Computed values

Crystal, Symmetry, Case, Method, Result, experimental value
YOS, Cmce, -, r²SCAN, heat capacity at constant volume (50 K) 10.2 J/(mol K); heat capacity at constant volume (100 K) 30.3 J/(mol K); heat capacity at constant volume (200 K) 53.4 J/(mol K); heat capacity at constant volume (298 K) 63.0 J/(mol K); heat capacity at constant volume (600 K) 71.4 J/(mol K); heat capacity at constant volume (1000 K) 73.5 J/(mol K), -
Mg7Ti9N16, "R-3m, no. 166", -, "r²SCAN, harmonic, at constant volume", harmonic phonon specific heat C_ph at 298 K using the r2SCAN functional 576 J/(mol K), -
ErTiSi, "P4/nmm, no. 129", -, PBEsol+DMFT, electronic specific heat coefficient 8.010 mJ/(mol K²), -
β-yttrium disilicate (Y2Si2O7), "C2/m, no. 12", -, PET-OMAD-S (machine-learned potential), coefficient of linear expansion at room temperature averaged over the three principal axes 1.452 ppm/K; average Grüneisen parameter at room temperature 0.267; heat capacity C_p at room temperature 191.6 J/(mol K); S(298.15 K) 188.0 J/(mol K), "linear thermal expansion coefficient 4.73 10⁻⁶/K (powder, 298.15 to 1773.15 K, high-temperature X-ray diffraction)"
Co3Ni, I4/mmm, +2% uniaxial strain along [110], PBEsol+DMFT, electronic specific heat coefficient 84.96 mJ/(mol K²), -
FeCoSb4(110), "P2/m, no. 10", film 11.2 angstroms in thickness, PBEsol+DMFT, electronic specific heat coefficient 20.490 mJ/(mol K²), -
Sr3AgSn2, "Pnma, no. 62", -, r²SCAN, formation energy relative to the convex hull 37 meV/atom; cohesive energy 3.09 eV atom⁻¹; density of states at the Fermi level 0.76 per eV per atom; Sommerfeld constant without mass enhancement 10.74 mJ/(mol K²); ρ_calc 4.89 g/cm3; spin-orbit-corrected formation energy per atom -0.632 eV atom⁻¹, -
NaTl (sodium thallide), "P63/mmc, no. 194", -, r²SCAN, formation energy relative to the convex hull 47 meV/atom; cohesive energy 1.70 eV atom⁻¹; density of states at the Fermi level 0.17 per eV per atom; Sommerfeld constant without mass enhancement 0.82 mJ/(mol K²); ρ_calc 6.37 g/cm3; spin-orbit-corrected formation energy per atom -0.163 eV atom⁻¹, "NaTl (B32, Fd-3m): formation enthalpy -37.6 kJ/mol"
Ca2V2O7, Ima2, -, "a learned potential, harmonic, on a structure that the potential relaxed and DFT didn't", "first phononic band gap edge ratio from a machine-learned interatomic potential (upper/lower, 1 when there is no gap) 1.06; zero-point vibrational energy (ZPVE) from a machine-learning interatomic potential 70.6 meV/atom; S_vib (298 K, MLIP) 205 J/(mol K)", Ca2V2O7 (P-1): standard entropy 220.5 J/(mol K) (298 K)
CoIr2Ga3, "P4/mmm, no. 123", -, r²SCAN, formation energy relative to the convex hull 53 meV/atom; cohesive energy 4.95 eV atom⁻¹; density of states at the Fermi level 0.23 per eV per atom; Sommerfeld constant without mass enhancement 3.30 mJ/(mol K²); ρ_calc 13.71 g/cm3; spin-orbit-corrected formation energy per atom -0.346 eV atom⁻¹, -
RhCo4, C2/m, -, PBEsol+DMFT, electronic specific heat coefficient 58.15 mJ/(mol K²), -
Zr4NS5, "C2/m, no. 12", -, r²SCAN, formation energy relative to the convex hull 101 meV/atom; cohesive energy 6.03 eV atom⁻¹; density of states at the Fermi level 0.25 per eV per atom; Sommerfeld constant without mass enhancement 6.0 mJ/(mol K²); ρ_calc 4.69 g/cm3, -
Ti2CoAl3, "R-3m, no. 166", 8 GPa, PBEsol+DMFT, electronic specific heat coefficient 16.512 mJ/(mol K²), -
SrZnIn, "C2/m, no. 12", -, r²SCAN, formation energy relative to the convex hull 12 meV/atom; cohesive energy 2.33 eV atom⁻¹; density of states at the Fermi level 0.51 per eV per atom; Sommerfeld constant without mass enhancement 3.57 mJ/(mol K²); ρ_calc 5.58 g/cm3, -
CrMnIr6, "P-6m2, no. 187", -, r²SCAN, formation energy relative to the convex hull 46 meV/atom; cohesive energy 6.39 eV atom⁻¹; density of states at the Fermi level 0.73 per eV per atom; Sommerfeld constant without mass enhancement 13.76 mJ/(mol K²); ρ_calc 18.98 g/cm3; spin-orbit-corrected formation energy per atom -0.208 eV atom⁻¹, -
AgAuZnGa, "F-43m, no. 216", -, r²SCAN, formation energy relative to the convex hull 96 meV/atom; cohesive energy 2.72 eV atom⁻¹; density of states at the Fermi level 0.19 per eV per atom; Sommerfeld constant without mass enhancement 1.80 mJ/(mol K²); ρ_calc 11.33 g/cm3; spin-orbit-corrected formation energy per atom -0.075 eV atom⁻¹, -
TiNi2, Fmmm, -, PBEsol+DMFT, electronic specific heat coefficient 7.425 mJ/(mol K²), -
W2RuPt, P4/mmm, -, r²SCAN, lowest optical phonon frequency at Γ (imaginary shown as negative) 112.3 cm⁻¹; coefficient of linear expansion at room temperature averaged over the three principal axes 6.467 ppm/K; in-plane (⊥ c) coefficient of linear thermal expansion at room temperature 5.962 ppm/K; linear expansion coefficient α_∥c at room temperature 7.475 ppm/K; average Grüneisen parameter at room temperature 2.382; heat capacity C_p at room temperature 98.08 J/(mol K), -
ordered Ga0.8125Al0.1875, "P1, no. 1", -, r²SCAN, formation energy relative to the convex hull 94 meV/atom; cohesive energy 2.89 eV atom⁻¹; density of states at the Fermi level 0.33 per eV per atom; Sommerfeld constant without mass enhancement 0.77 mJ/(mol K²); ρ_calc 5.77 g/cm3, -
Pd2ZrTe3, "P21/m, no. 11", -, r²SCAN+rVV10, formation energy relative to the convex hull 50 meV/atom; cohesive energy 4.40 eV atom⁻¹; density of states at the Fermi level 0.65 per eV per atom; Sommerfeld constant without mass enhancement 9.18 mJ/(mol K²); ρ_calc 7.40 g/cm3; spin-orbit-corrected formation energy per atom -0.666 eV atom⁻¹, -
UO2(H2PO2)2·H2O, "P21/c, no. 14", -, r²SCAN+rVV10, heat capacity at constant volume (50 K) 53 J/(mol K); heat capacity at constant volume (100 K) 109 J/(mol K); heat capacity at constant volume (200 K) 173 J/(mol K); heat capacity at constant volume (298 K) 216 J/(mol K); heat capacity at constant volume (600 K) 294 J/(mol K); heat capacity at constant volume (1000 K) 339 J/(mol K), -
MgHfPt, "P4/nmm, no. 129", -, r²SCAN, formation energy relative to the convex hull 66 meV/atom; cohesive energy 5.37 eV atom⁻¹; density of states at the Fermi level 0.57 per eV per atom; Sommerfeld constant without mass enhancement 4.05 mJ/(mol K²); ρ_calc 11.69 g/cm3; spin-orbit-corrected formation energy per atom -0.789 eV atom⁻¹, -
SrAg9Zn3, "C2/m, no. 12", -, r²SCAN, formation energy relative to the convex hull 0.0 meV/atom; cohesive energy 2.59 eV atom⁻¹; density of states at the Fermi level 0.31 per eV per atom; Sommerfeld constant without mass enhancement 9.5 mJ/(mol K²); ρ_calc 8.80 g/cm3, -
zinc-blende aluminum phosphide (AlP), "F-43m, no. 216", -, "r²SCAN, quasi-harmonic to first order, at constant pressure, with the electrons' part, if any", "C_P (r²SCAN, T = 300 K) 41.0 J/(mol K)", heat capacity 42.04 J/(mol K) (298.15 K)
Au4In2Sn, R-3m, -, r²SCAN, formation energy relative to the convex hull 75 meV/atom; cohesive energy 3.23 eV atom⁻¹; density of states at the Fermi level 0.31 per eV per atom; Sommerfeld constant without mass enhancement 5.18 mJ/(mol K²); ρ_calc 12.19 g/cm3; spin-orbit-corrected formation energy per atom -0.120 eV atom⁻¹, -
CaCoNiSi2, "I-4m2, no. 119", -, PBEsol+DMFT, electronic specific heat coefficient 11.585 mJ/(mol K²), -
Co2Rh5Ir3, "C2/m, no. 12", -, r²SCAN, formation energy relative to the convex hull 45 meV/atom; cohesive energy 5.79 eV atom⁻¹; density of states at the Fermi level 1.12 per eV per atom; Sommerfeld constant without mass enhancement 26.3 mJ/(mol K²); ρ_calc 14.95 g/cm3; spin-orbit-corrected formation energy per atom 0.010 eV atom⁻¹, -
Y4In5Ga2, "P2/m, no. 10", -, r²SCAN, formation energy relative to the convex hull 68 meV/atom; cohesive energy 3.70 eV atom⁻¹; density of states at the Fermi level 0.51 per eV per atom; Sommerfeld constant without mass enhancement 13.1 mJ/(mol K²); ρ_calc 6.51 g/cm3, -
Nb2WB6, R-3m, -, PBEsol+DMFT, electronic specific heat coefficient 9.009 mJ/(mol K²), -
Heusler ErPd2Sn(110), -, film 4.7 angstroms in thickness, PBEsol+DMFT, electronic specific heat coefficient 4.136 mJ/(mol K²), -
Tl2CuBrCl3, "Immm, no. 71", -, r²SCAN+rVV10, formation energy relative to the convex hull 39 meV/atom; cohesive energy 2.97 eV atom⁻¹; density of states at the Fermi level 0.14 per eV per atom; Sommerfeld constant without mass enhancement 2.31 mJ/(mol K²); ρ_calc 5.78 g/cm3; spin-orbit-corrected formation energy per atom -0.884 eV atom⁻¹, -
C4H4MnN8O2, "P21/c, no. 14", -, r²SCAN+rVV10, heat capacity at constant volume (50 K) 51 J/(mol K); heat capacity at constant volume (100 K) 108 J/(mol K); heat capacity at constant volume (200 K) 180 J/(mol K); heat capacity at constant volume (298 K) 234 J/(mol K); heat capacity at constant volume (600 K) 336 J/(mol K); heat capacity at constant volume (1000 K) 399 J/(mol K), -